Calculated properties

C11H12F3NO2 [P21]
functional: HSE06
computed band-gap energy: 5.19 eV

CaLaCu2Si4 [Amm2]
functional: HSE06
computed band-gap energy: 0.00 eV

orthorhombic palladium disulfide, on the r2SCAN structure
functional: DD-r²SCANH with spin-orbit coupling
computed band-gap energy: 0.91 eV
measured: band gap 0.7 eV

C30H30Er2N2O16 [P-1]
functional: HSE06
remark: 4f levels left out
computed band-gap energy: 4.42 eV

TlSb(AsO4)2 [P-3]
functional: HSE06
computed band-gap energy: 3.56 eV

NbMoCu2Al4 [C2]
functional: BEEF-vdW
computed band-gap energy: 0.00 eV

KCuSc2Se4 [Cmcm]
functional: HSE06
computed band-gap energy: 1.42 eV

MgNiGa6 [R-3m]
functional: r2SCAN
computed band-gap energy: 0.00 eV

CuScSnSe3 [P21/m]
functional: HSE06
computed band-gap energy: 1.56 eV

Mg6Sn5P12 [I-43m]
functional: HSE06
computed band-gap energy: 0.99 eV

MgZnSSe [P63mc], at 1 GPa
functional: HSE06
computed band-gap energy: 3.18 eV

beta-quartz beryllium fluoride
functional: HSE06
computed band-gap energy: 10.43 eV

K2NaNbSe4 [I-42m]
functional: HSE06
computed band-gap energy: 2.29 eV

Nb2RuTe4 [C2/m]
functional: HSE06
computed band-gap energy: 0.00 eV

Y5C [R-3m]
functional: PBEsol
computed band-gap energy: 0.00 eV

Sc2Te [Pnma]
functional: HSE06
computed band-gap energy: 0.00 eV

PdAlIrO6 [P-31c]
functional: HSE06
computed band-gap energy: 0.00 eV

MgGa2V3O8 [C2/m]
functional: HSE06
computed band-gap energy: 0.00 eV

CsVOBr4 [C2]
functional: HSE06
computed band-gap energy: 1.86 eV

YScPt2Sb2 [Pm]
functional: r2SCAN
computed band-gap energy: 0.68 eV

RbTbSe2 [R-3m], on the r2SCAN+rVV10 structure
functional: G0W0 from PBE
remark: 4f levels left out
computed band-gap energy: 3.28 eV

Zn2Sc6O [Fm-3m], on the lattice of Mg2Sc6O
functional: HSEsol
computed band-gap energy: 0.00 eV

TeO2Br2 [P4/mmm]
functional: HSE06
computed band-gap energy: 0.00 eV

rock-salt InSe [Fm-3m], at 1.5 GPa
functional: HSE06
computed band-gap energy: 0.00 eV
measured: InSe (phase not stated) at ambient pressure: band gap 1.32 eV (0 K)

CsRbSr2P2 [P4mm]
functional: PBEsol
computed band-gap energy: 1.01 eV

K2CaZrS4 [P2/m]
functional: QSGW
computed band-gap energy: 3.07 eV

CFN [I4mm], at 4 GPa
functional: DD-RSH-CAM
computed band-gap energy: 10.94 eV

Hf2NbSi [P4/mmm]
functional: HSE06
computed band-gap energy: 0.00 eV

BaHg [Pm-3m]
functional: r2SCAN
computed band-gap energy: 0.00 eV
measured: band gap 0 eV (CsCl type, a metal, no gap)

Ba3Cu2As4 [C2/m]
functional: r²SCAN+rVV10
computed band-gap energy: 0.00 eV

Ti2Pt2GeSi [R3m]
functional: PBE0
computed band-gap energy: 2.35 eV

Zr2TaVN4 [P3m1]
functional: vdW-DF
computed band-gap energy: 0.00 eV